At the PBEsol level, Ba<sub>2</sub>Sr<sub>2</sub>Cd<sub>4</sub>Si<sub>3</sub>Ge [I4mm] (using the Ba<sub>2</sub>Sr<sub>2</sub>Mg<sub>4</sub>Si<sub>3</sub>Ge cell parameters) (remark: without LO-TO splitting) shows a highest-frequency Γ mode without LO–TO splitting of 230 cm⁻¹.

At the r²SCAN+rVV10 level, Cs3ScSb2 [Ibam] (remark: without LO-TO splitting) shows a highest-frequency Γ mode without LO–TO splitting of 248 cm⁻¹.

Measurements on LiGaTe2 (I-42d) find a highest zone-centre phonon of 340 cm⁻¹ (Raman and infrared spectra). At the r²SCANh level, chalcopyrite lithium gallium telluride [I-42d] (remark: without LO-TO splitting) shows a highest-frequency Γ mode without LO–TO splitting of 311 cm⁻¹.

At the r²SCAN+D3(BJ) level, C<sub>7</sub>H<sub>10</sub>O<sub>5</sub> [P2<sub>1</sub>] (remark: without LO-TO splitting) shows a highest-frequency Γ mode without LO–TO splitting of 3334 cm⁻¹.

At the r2SCAN level, SrBiBS<sub>4</sub> [C2/m] (biaxially strained by -2.4% in the (100) plane) (remark: without LO-TO splitting) shows a highest-frequency Γ mode without LO–TO splitting of 918 cm⁻¹.

According to PBEsol, Ge<sub>7</sub>C [Cm] (using the Si<sub>7</sub>C cell parameters) (remark: without LO-TO splitting) has a highest-frequency Γ mode without LO–TO splitting of 659 cm⁻¹.

At the r²SCAN+rVV10 level, Sn<sub>5</sub>S<sub>6</sub> [C2/m] (remark: without LO-TO splitting) shows a highest-frequency Γ mode without LO–TO splitting of 219 cm⁻¹.

At the PBEsol level, BiInS3 [P21/m] (-1.6% biaxial strain in the (010) plane) (remark: without LO-TO splitting) shows a highest-frequency Γ mode without LO–TO splitting of 310 cm⁻¹.

According to r²SCAN+rVV10, C<sub>4</sub>H<sub>13</sub>NO<sub>6</sub>P<sub>2</sub>Zn [P-1] (remark: without LO-TO splitting) has a highest-frequency Γ mode without LO–TO splitting of 3374 cm⁻¹.

According to PET-OMat-S (machine-learned potential), FePtF<sub>6</sub> [R-3] (using the CuPtF<sub>6</sub> cell parameters) (remark: without LO-TO splitting) has a highest-frequency Γ mode without LO–TO splitting of 638 cm⁻¹.

According to PET-MAD-S 1.6 (machine-learned potential), MgZn2WN4 [I-42m] (remark: without LO-TO splitting) has a highest-frequency Γ mode without LO–TO splitting of 843 cm⁻¹.

At the r2SCAN level, ScNbMoGa [P4mm] (biaxially strained by +0.5% in the (110) plane) (remark: without LO-TO splitting) shows a highest-frequency Γ mode without LO–TO splitting of 267 cm⁻¹.

At the MACE-MPA-0 (machine-learned potential) level, ZrRhAuZn [I-4m2] (remark: without LO-TO splitting) shows a highest-frequency Γ mode without LO–TO splitting of 195 cm⁻¹.

According to PBEsol, Ag<sub>3</sub>PdNi [P2/m] (remark: without LO-TO splitting) has a highest-frequency Γ mode without LO–TO splitting of 239 cm⁻¹.

According to SevenNet-0+D3(BJ) (machine-learned potential), Rb<sub>4</sub>HfTe<sub>4</sub> [I-42m] (remark: without LO-TO splitting) has a highest-frequency Γ mode without LO–TO splitting of 145 cm⁻¹.

At the GFN1-xTB (tight binding) level, SnSi3 [R-3m] (remark: without LO-TO splitting) shows a highest-frequency Γ mode without LO–TO splitting of 469 cm⁻¹.

At the PBEsol level, WMo<sub>7</sub> [I4/mmm] (remark: without LO-TO splitting) shows a highest-frequency Γ mode without LO–TO splitting of 249 cm⁻¹.

In the lab, CaSO4 (Cmcm) shows a highest zone-centre phonon of 1160 cm⁻¹ (Raman). At the r2SCAN level, anhydrite III (calcium sulfate) [P6<sub>4</sub>22] (remark: without LO-TO splitting) shows a highest-frequency Γ mode without LO–TO splitting of 1172 cm⁻¹.

At the SevenNet-0 (machine-learned potential) level, BaTi<sub>2</sub>HfO<sub>6</sub> [P4/mmm] (remark: without LO-TO splitting) shows a highest-frequency Γ mode without LO–TO splitting of 799 cm⁻¹.

According to SevenNet-0 (machine-learned potential), L12 Ni3Fe [Pm-3m] (-3% uniaxial strain along [110], other dimensions held) (remark: without LO-TO splitting) has a highest-frequency Γ mode without LO–TO splitting of 313 cm⁻¹.

At the HSE06 level, CaCdGe [P4/nmm] (using the CaMgGe cell parameters) (remark: without LO-TO splitting) shows a highest-frequency Γ mode without LO–TO splitting of 190 cm⁻¹.

According to r²SCAN+U, Sr<sub>2</sub>CrSnO<sub>6</sub> [C2/m] (remark: without LO-TO splitting) has a highest-frequency Γ mode without LO–TO splitting of 791 cm⁻¹.

At the r²SCAN+rVV10 level, Cs3Tl2Cl9 [R-3c] (remark: without LO-TO splitting) shows a highest-frequency Γ mode without LO–TO splitting of 275 cm⁻¹.

According to rVV10, PbZnS2 [Pmn21] (remark: without LO-TO splitting) has a highest-frequency Γ mode without LO–TO splitting of 326 cm⁻¹.

At the MACE-MPA-0 (machine-learned potential) level, NbVB6 [Cm] (remark: without LO-TO splitting) shows a highest-frequency Γ mode without LO–TO splitting of 803 cm⁻¹.

According to r2SCAN, SmBi<sub>2</sub>O<sub>4</sub>Br [P4/mmm] (remark: without LO-TO splitting) has a highest-frequency Γ mode without LO–TO splitting of 532 cm⁻¹.

According to PBEsol, ZrPt<sub>8</sub> [I4/mmm] (remark: without LO-TO splitting) has a highest-frequency Γ mode without LO–TO splitting of 213 cm⁻¹.

According to r2SCAN, sillenite-type Bi<sub>12</sub>TiO<sub>20</sub> (remark: without LO-TO splitting) has a highest-frequency Γ mode without LO–TO splitting of 718 cm⁻¹.

At the r²SCAN+rVV10 level, barium hexafluorophosphate (Ba(PF<sub>6</sub>)<sub>2</sub>) [P-4m2] (remark: without LO-TO splitting) shows a highest-frequency Γ mode without LO–TO splitting of 886 cm⁻¹.

According to HSE06, Sr<sub>2</sub>ZrMnO<sub>6</sub> [Fm-3m] (remark: not the ground state; without LO-TO splitting) has a highest-frequency Γ mode without LO–TO splitting of 846 cm⁻¹.

According to r²SCAN+U, SrNi<sub>2</sub>V<sub>2</sub>O<sub>8</sub> [I4<sub>1</sub>cd] (remark: without LO-TO splitting) has a highest-frequency Γ mode without LO–TO splitting of 934 cm⁻¹.

According to SevenNet-l3i5 (machine-learned potential), YNiAgZn [R3m] (remark: without LO-TO splitting) has a highest-frequency Γ mode without LO–TO splitting of 189 cm⁻¹.